Computed values

Q: What does r²SCAN+rVV10 give for Ag2Sn3Te4 in C2/m?
A: The shear modulus is 21.2 GPa, the Young's modulus is 53.4 GPa, the Poisson ratio is 0.26, the density is 6.91 g/cm³, the hydrostatic bulk modulus is 35.5 GPa and the universal anisotropy index is 2.6.

Task: estimate the r2SCAN meta-GGA result for intermetallic La2Y3Ru2 in C2/m, No. 12.
Answer: shear modulus 23.4 GPa, Young's modulus 60.2 GPa, Poisson ratio 0.29, density 6.31 g/cm³, hydrostatic bulk modulus 45.3 GPa and universal anisotropy index 0.23

Q: What does r2SCAN meta-GGA give for Si3B2N6 in I-43m, No. 217?
A: The shear modulus is 88 GPa and the Young's modulus is 224 GPa.

Task: estimate the r²SCAN+rVV10 result for Mg4Se3S in R3m, No. 160.
Answer: shear modulus 17.9 GPa, Young's modulus 48.3 GPa, Poisson ratio 0.35, density 3.03 g/cm³, hydrostatic bulk modulus 53.0 GPa and universal anisotropy index 1.3

Q: What does r²SCAN+rVV10 give for alpha-NaFeO2-type KCeS2?
A: The shear modulus is 26.6 GPa, the Young's modulus is 66.2 GPa, the Poisson ratio is 0.24, the density is 3.62 g/cm³, the hydrostatic bulk modulus is 42.4 GPa and the universal anisotropy index is 0.55.

Task: estimate the r2SCAN meta-GGA result for intermetallic Ru2TaIn in Fm-3m, No. 225.
Answer: shear modulus 124 GPa and Young's modulus 318 GPa

Task: estimate the r2SCAN meta-GGA result for intermetallic ZrTaZn6 in P4/mmm, No. 123.
Answer: shear modulus 63.1 GPa, Young's modulus 162 GPa, Poisson ratio 0.28, density 8.89 g/cm³, hydrostatic bulk modulus 124 GPa and universal anisotropy index 0.84

Q: What does r2SCAN meta-GGA give for Cu12Al3Si (copper aluminum silicide) in P4/mmm, No. 123?
A: The shear modulus is 57.3 GPa, the Young's modulus is 153 GPa, the Poisson ratio is 0.34, the density is 7.57 g/cm³, the hydrostatic bulk modulus is 155 GPa and the universal anisotropy index is 2.5.

Task: estimate the r2SCAN meta-GGA result for MgRh6P4 (magnesium rhodium phosphide) in P-6m2, No. 187.
Answer: shear modulus 57.8 GPa, Young's modulus 160 GPa, Poisson ratio 0.38, density 8.42 g/cm³, hydrostatic bulk modulus 221 GPa and universal anisotropy index 1.1

Task: estimate the r²SCAN+rVV10 result for RbSb in P212121.
Answer: shear modulus 6.0 GPa, Young's modulus 15.9 GPa, Poisson ratio 0.32, density 4.11 g/cm³, hydrostatic bulk modulus 14.7 GPa and universal anisotropy index 1.1
In experiments on RbSb (P212121), the density is 4.08 g/cm³ (X-ray).

Q: What does r²SCAN+rVV10 give for CsAuBr6 (cesium gold bromide) in P-1, No. 2?
A: The shear modulus is 5.0 GPa, the Young's modulus is 13.2 GPa, the Poisson ratio is 0.33, the density is 4.98 g/cm³, the hydrostatic bulk modulus is 11.5 GPa and the universal anisotropy index is 7.3.

Q: What does r2SCAN meta-GGA give for omega-phase titanium?
A: The shear modulus is 70.5 GPa, the Young's modulus is 177 GPa, the Poisson ratio is 0.25, the density is 4.67 g/cm³, the hydrostatic bulk modulus is 119 GPa and the universal anisotropy index is 0.20.
In the lab, it shows a shear modulus of 60 GPa (polycrystal, resonant ultrasound), a Young's modulus of 152 GPa (polycrystal, resonant ultrasound) and a bulk modulus of 138 GPa (ω). In the lab, Ti (P63/mmc) shows a Poisson's ratio of 0.34 (>99% purity). In the lab, Ti (phase not stated) shows a density of 4510 kg/m³ (100 K).

Task: estimate the r²SCAN+rVV10 result for Cs3VS4 (cesium vanadium sulfide) in Pnma, No. 62.
Answer: shear modulus 6.9 GPa, Young's modulus 18.6 GPa, Poisson ratio 0.34, density 3.58 g/cm³, hydrostatic bulk modulus 20.0 GPa and universal anisotropy index 0.36

Q: What does r²SCAN+U give for marokite-type manganese(II,III) oxide?
A: The shear modulus is 66.3 GPa, the Young's modulus is 175 GPa, the Poisson ratio is 0.32, the density is 5.32 g/cm³, the hydrostatic bulk modulus is 157 GPa and the universal anisotropy index is 1.2.
In the lab, it shows a bulk modulus of 166.6 GPa (marokite type, powder, isothermal, high-pressure phase, extrapolated to zero pressure, K' assumed 4, diamond anvil cell XRD). In the lab, Mn3O4 (I41/amd) shows a density of 4.83 g/cm³.

Q: What does r²SCAN+rVV10 give for AgInSnSe4 (silver indium tin selenide) in Imma, No. 74?
A: The shear modulus is 17.7 GPa, the Young's modulus is 48.4 GPa, the Poisson ratio is 0.37, the density is 6.06 g/cm³, the hydrostatic bulk modulus is 62.5 GPa and the universal anisotropy index is 2.3.

Task: estimate the r2SCAN meta-GGA result for In2AlP3 (indium aluminum phosphide) in I-4m2, No. 119.
Answer: shear modulus 39.0 GPa, Young's modulus 99.8 GPa, Poisson ratio 0.28, density 4.06 g/cm³, hydrostatic bulk modulus 75.4 GPa and universal anisotropy index 0.57

Q: What does r2SCAN meta-GGA give for calcium borohydride in P4_2/m, No. 84?
A: The shear modulus is 11.3 GPa, the Young's modulus is 28.6 GPa, the Poisson ratio is 0.26, the density is 1.19 g/cm³, the hydrostatic bulk modulus is 19.1 GPa and the universal anisotropy index is 1.1.
As measured, Ca(BH4)2 (phase not stated) has a density of 1.069 g/cm³.

Q: What does r2SCAN meta-GGA give for intermetallic Ga5Al7 in C2/m, No. 12?
A: The shear modulus is 18.5 GPa, the Young's modulus is 51.3 GPa, the Poisson ratio is 0.39, the density is 4.50 g/cm³, the hydrostatic bulk modulus is 75.5 GPa and the universal anisotropy index is 0.74.

Task: estimate the r2SCAN meta-GGA result for sodium hexafluoroarsenate in Fm-3m, No. 225.
Answer: shear modulus 11 GPa and Young's modulus 28 GPa

Task: estimate the r2SCAN meta-GGA result for La6AgIn3Se14 (lanthanum silver indium selenide) in P3, No. 143.
Answer: shear modulus 21 GPa and Young's modulus 54 GPa

Task: estimate the r²SCAN+U result for SrEuNiO2Br2 in I4mm.
Answer: shear modulus 29.0 GPa, Young's modulus 69.7 GPa, Poisson ratio 0.20, density 5.92 g/cm³, hydrostatic bulk modulus 22.4 GPa and universal anisotropy index 4.3

Task: estimate the r2SCAN meta-GGA result for ZnBPO in R3m.
Answer: shear modulus 91 GPa and Young's modulus 225 GPa

Task: estimate the r2SCAN meta-GGA result for intermetallic NiCuAl in P-3m1, No. 164.
Answer: shear modulus 54 GPa and Young's modulus 146 GPa

Q: What does r2SCAN meta-GGA give for Zr8C3Bi2N3 in P-3m1?
A: The shear modulus is 85.4 GPa, the Young's modulus is 220 GPa, the Poisson ratio is 0.29, the density is 8.26 g/cm³, the hydrostatic bulk modulus is 170 GPa and the universal anisotropy index is 0.09.

Task: estimate the r2SCAN meta-GGA result for intermetallic LuY4Co4Al3 in Cmcm, No. 63.
Answer: shear modulus 35 GPa and Young's modulus 93 GPa

Task: estimate the r2SCAN meta-GGA result for V6Ni16Si7 (vanadium nickel silicide) in Fm-3m, No. 225.
Answer: shear modulus 106 GPa, Young's modulus 271 GPa, Poisson ratio 0.28, density 7.20 g/cm³, hydrostatic bulk modulus 202 GPa and universal anisotropy index 0.02

Q: What does r²SCAN+rVV10 give for Bi2TeSe2 in Immm, No. 71?
A: The shear modulus is 16.7 GPa, the Young's modulus is 41.9 GPa, the Poisson ratio is 0.26, the density is 7.00 g/cm³, the hydrostatic bulk modulus is 22.4 GPa and the universal anisotropy index is 4.2.
In the lab, Bi2TeSe2 (tetradymite structure, R-3m) shows a density of 7.94 g/cm³ (from X-ray cell).

Task: estimate the r2SCAN meta-GGA result for intermetallic LaZrPd4Al2 in P-6m2, No. 187.
Answer: shear modulus 33.8 GPa, Young's modulus 92.5 GPa, Poisson ratio 0.37, density 7.82 g/cm³, hydrostatic bulk modulus 115 GPa and universal anisotropy index 0.22

Task: estimate the r2SCAN meta-GGA result for SrRuTeO6 in P312.
Answer: shear modulus 45.4 GPa, Young's modulus 119 GPa, Poisson ratio 0.31, density 5.37 g/cm³, hydrostatic bulk modulus 91.4 GPa and universal anisotropy index 1.1

Task: estimate the r2SCAN meta-GGA result for intermetallic Au3Cd in Pm-3m, No. 221.
Answer: shear modulus 16.3 GPa, Young's modulus 47.1 GPa, Poisson ratio 0.44, density 16.2 g/cm³, hydrostatic bulk modulus 132 GPa and universal anisotropy index 1.2

Q: What does r²SCAN+U give for In3WO6 (indium tungsten oxide) in P-1, No. 2?
A: The shear modulus is 60 GPa and the Young's modulus is 161 GPa.

Q: What does r2SCAN meta-GGA give for YAgIn2 in I4/mmm?
A: The shear modulus is 36.1 GPa, the Young's modulus is 92.2 GPa, the Poisson ratio is 0.28, the density is 7.70 g/cm³, the hydrostatic bulk modulus is 68.6 GPa and the universal anisotropy index is 0.52.